Simulation summary

Compound & Space group & System & Theory & Remark & Sommerfeld coefficient [mJ/(mol K²)] & expt. \\
\hline
Ir$_{7}$Co$_{3}$Fe$_{2}$ & No. 65 & - & PBEsol+DMFT & - & 82.56 & - \\
Co$_{6}$TiZr$_{2}$Sc$_{3}$ & No. 65 & - & PBEsol+DMFT & - & 50.33 & - \\
V$_{5}$ZrO$_{3}$ & No. 157 & - & PBEsol+DMFT & - & 28.422 & - \\
CrB-type NbB & - & under biaxial strain of +2.25% in the (001) plane & PBEsol+DMFT & - & 1.456 & unstrained NbB (Cmcm): Sommerfeld coefficient 1.39 mJ/(mol K²) (roughly) \\
Al$_{2}$PtTi$_{6}$ & No. 189 & - & PBEsol+DMFT & - & 26.046 & - \\
Co2Cu2In2BiSb & Pm & - & PBEsol+DMFT & - & 14.656 & - \\
IrTiZr & No. 74 & - & PBEsol+DMFT & - & 6.111 & - \\
LaNiCuSi2 & - & (100) film, about 8 Å thick (on the ordered crystal's own axes) & PBEsol+DMFT & - & 9.530 & - \\
NiCaBa & No. 11 & ε_[100] = -2%, uniaxial & PBEsol+DMFT & - & 3.828 & - \\
V2Co3Al & P4/mmm & - & PBEsol+DMFT & - & 57.504 & - \\
Co$_{3}$SiGe$_{2}$ & No. 164 & - & PBEsol+DMFT & - & 25.038 & - \\
L12 TiCo3 & Pm-3m & -3.6% biaxial strain in the (111) plane & PBEsol+DMFT & - & 22.752 & - \\
Heusler Ni$_{2}$SnMg & - & - & PBEsol+DMFT & - & 5.192 & - \\
A15 Nb$_{3}$Si & No. 223 & under biaxial strain of -2.4% in the (111) plane & PBEsol+DMFT & - & 13.508 & unstrained Nb3Si (A15, Pm-3n): Sommerfeld coefficient 24 mJ/(mol K²) \\
ZrCo$_{2}$Si$_{2}$ & No. 139 & - & PBEsol+DMFT & - & 7.905 & - \\
Bi$_{2}$Ti$_{6}$N & - & (0001)-cut slab, ca. 14 Å thick, in the ordered crystal's own setting, outermost Bi sites occupied by As & PBEsol+DMFT & - & 45.603 & - \\
Nb$_{2}$ScB$_{4}$ & No. 71 & - & PBEsol+DMFT & - & 4.102 & - \\
Al$_{6}$Zn$_{2}$Ni & No. 189 & - & PBEsol+DMFT & - & 7.083 & - \\
VGe$_{2}$ & No. 180 & under biaxial strain of +2.4% in the (11-20) plane & PBEsol+DMFT & - & 8.961 & - \\
Sr2CuO3 & Immm & -1% uniaxial strain along [001] & PBEsol+DMFT & doubtful: the run may have ended in a false, metastable or unconverged electronic or spin state & 2.604 & - \\
AuPtRuV & No. 47 & under biaxial strain of -3% in the (100) plane & PBEsol+DMFT & - & 21.044 & - \\
Sc2Rh4Zn2B & I4/mmm & - & PBEsol+DMFT & - & 8.883 & - \\
CaRuO3 & P6322 & - & PBEsol+DMFT & - & 17.815 & CaRuO3 (Pnma): Sommerfeld coefficient 73 mJ/(mol K²) (from the specific heat) \\
Ni$_{2}$PtCoGe$_{2}$ & No. 99 & at the lattice parameters of PdPtNi$_{2}$Ge$_{2}$ & PBEsol+DMFT & - & 20.610 & - \\